{"compound": "rock-salt CdTe", "space_group": "Fm-3m", "method": "r²SCAN", "atomic volume [Å^3/atom]": 28.2, "expt.": "CdTe (F-43m): volume = 34.01 Å³/atom (diffraction)"}
{"compound": "C16H16", "space_group": "P-4n2, tetragonal", "method": "r2SCAN+rVV10", "shear modulus G [GPa]": 4.0, "Young's modulus [GPa]": 10.9, "Poisson ratio (ν)": 0.37, "ρ_calc [g/cm^3]": 1.32, "inverse volume compressibility [GPa]": 13.7, "universal anisotropy index A^U": 14}